Computed values

## hafnium triselenide (HfSe<sub>3</sub>) (P2<sub>1</sub>/m, #11), -2% biaxial strain in the (001) plane
r²SCAN+D3(BJ) results
unit cell dimension a: 5.284 Å
cell length b: 3.642 Å
cell parameter along the c axis: 9.525 Å
density ρ: 7.591 g/cm3
mean nearest-neighbor separation: 2.526 Å
minimum first-shell distance around Hf: 2.693 Å
experiment: HfSe3 (P21/m): a = 5.379 Å (295 K, powder X-ray diffraction, on the paper's own axes)

## ordered Sc<sub>0.5</sub>Ga<sub>0.25</sub>Al<sub>0.25</sub>N (P4/mmm, #123), at 1.5 GPa
HSE results
unit cell dimension a: 3.061 Å
cell parameter along the c axis: 8.689 Å
density ρ: 4.947 g/cm3
mean nearest-neighbor separation: 2.133 Å
minimum first-shell distance around Sc: 2.143 Å
longest Sc–X distance (X = first-shell neighbor): 2.201 Å

## potassium tetrasilicate wadeite
r²SCAN results
unit cell dimension a: 6.615 Å
cell parameter along the c axis: 9.532 Å
experiment: a = 6.612, c = 9.51 Å (diffraction)

## 2H-MoTe2 (P63/mmc), -1% biaxial strain in the (0001) plane
r²SCAN+rVV10 results
unit cell dimension a: 3.511 Å
cell parameter along the c axis: 14.28 Å
density ρ: 7.651 g/cm3
mean nearest-neighbor separation: 2.717 Å
minimum first-shell distance around Mo: 2.717 Å
longest Mo–X distance (X = first-shell neighbor): 2.717 Å
experiment: unstrained MoTe2 (2H, P63/mmc): a = 3.519, c = 13.964 Å (slightly Te-deficient, MoTe2-x with x 0.01 to 0.1); unstrained MoTe2 (hexagonal, P63/mmc): density = 7.7 g/cm³ (298 K)

## Fe<sub>5</sub>GaIn<sub>2</sub> (P4/mmm, #123)
r²SCAN results
unit cell dimension a: 6.390 Å
cell parameter along the c axis: 5.687 Å
density ρ: 8.276 g/cm3
mean nearest-neighbor separation: 2.616 Å
minimum first-shell distance around Fe: 2.560 Å
longest Fe–X distance (X = first-shell neighbor): 3.195 Å

## ordered HfS<sub>1.5</sub>Se<sub>0.5</sub> (Pm, #6)
HSE06+D3 results
unit cell dimension a: 6.119 Å
cell length b: 3.646 Å
cell parameter along the c axis: 6.309 Å
density ρ: 6.278 g/cm3
mean nearest-neighbor separation: 2.551 Å
interaxial angle β in the conventional cell: 90.13 °

## ordered TaWS<sub>3.5</sub>Se<sub>0.5</sub> (Cm, #8), Sb at the S position (site 7 of 7), 1 in 21
r²SCAN+D3(BJ) results
unit cell dimension a: 15.60 Å
cell length b: 3.263 Å
cell parameter along the c axis: 11.30 Å
doped-site bond distance d<sub>avg</sub>, averaged over the 3 nearest neighbours: 2.807 Å
change in cell volume per atom: 1.564 %

## ScHfTaO6 (P-31c), -2.25% biaxial strain in the (0001) plane
HSE results
unit cell dimension a: 5.139 Å
cell parameter along the c axis: 9.292 Å
density ρ: 7.819 g/cm3
mean nearest-neighbor separation: 2.002 Å
minimum first-shell distance around Ta: 1.974 Å
longest Ta–X distance (X = first-shell neighbor): 1.974 Å